DFT results

trigonal SbS (P-3m1), +1.5% shear strain between [11-20] and [0001] by rVV10 → softest optical mode frequency at q = 0 (negative if unstable) 15.78 cm^-1
tetragonal Rb$_2$Cu$_2$TiS$_4$ (P4$_2$/mcm) by revTPSS → unit-cell edge length a 5.562 Å, c 13.292 Å [observed: a = 5.605, c = 13.154 Å (153 K, diffraction)]
Sr3In4Pb (Cmcm) by r2SCAN → Fermi-level DOS projected onto Sr 4d orbitals (per eV per Sr atom) 0.17, Fermi-level DOS projected onto In 5s orbitals (per eV per In atom) 0.035, Fermi-level DOS projected onto In 5p orbitals (per eV per In atom) 0.15, Fermi-level DOS projected onto Pb 6s orbitals (per eV per Pb atom) 0.023, Fermi-level DOS projected onto Pb 6p orbitals (per eV per Pb atom) 0.097
GeBr2 (P212121) by LDA → mean atomic volume 27.5 Å3/atom [observed: GeBr2 (P21/c): volume 30.49 Å³/atom (diffraction)]
C14 HfAl$_2$ (P6$_3$/mmc) by OFR2 → mean atomic volume 16.9 Å3/atom
trigonal Cs$_2$CeHoSe$_4$ (P-3m1) by HSE06 (remark: 4f levels left out) → calculated smallest direct band-gap energy E$_g$,dir 2.89 eV
trigonal Pb$_2$Bi$_2$Te$_5$ (P-3m1), at 300 K by r²SCAN+rVV10 → κ$_L$,a 1.9 W/(m K), κ$_L$ along b 1.9 W/(m K), κ$_L$,c 0.70 W/(m K)
cubic YPd$_3$S$_4$ (Pm-3n) by r2SCAN → compression modulus 116 GPa
GaP(110) on AlInP$_2$(112) [zincblende (110)], lattice match 2 by r²SCAN+rVV10 with dielectric-dependent hybrid r²SCAN band edges (remark: not checked against measurements) → valence band offset E$_v$(GaP) − E$_v$(AlInP$_2$) 0.18 eV, conduction band offset E$_c$(GaP) − E$_c$(AlInP$_2$) 0.11 eV
triclinic InSe$_3$ (P1), electrons by HSE06+SOC → Seebeck coefficient α for a doping density of 1e+18/cm³ at 300 K -372 uV/K, Seebeck coefficient α for a doping density of 1e+19/cm³ at 300 K -198 uV/K, Seebeck coefficient α for a doping density of 1e+20/cm³ at 300 K -81 uV/K, Seebeck coefficient α for a doping density of 1e+21/cm³ at 300 K -17 uV/K
Y3RhGe3 (C2/m) by r2SCAN (remark: metallic, and in good metals electrons carry most of the heat) → K/G 1.62, longitudinal sound velocity 5.13 km/s, shear-wave speed c$_s$ 2.98 km/s, average speed of sound 3.31 km/s, Debye temperature T$_D$ 356 K, κ$_{min}$ 0.81 W/(m K)
monoclinic Ti$_2$RhIrAs$_2$ (Pm) by r2SCAN → electron effective mass m* 0.68 m_0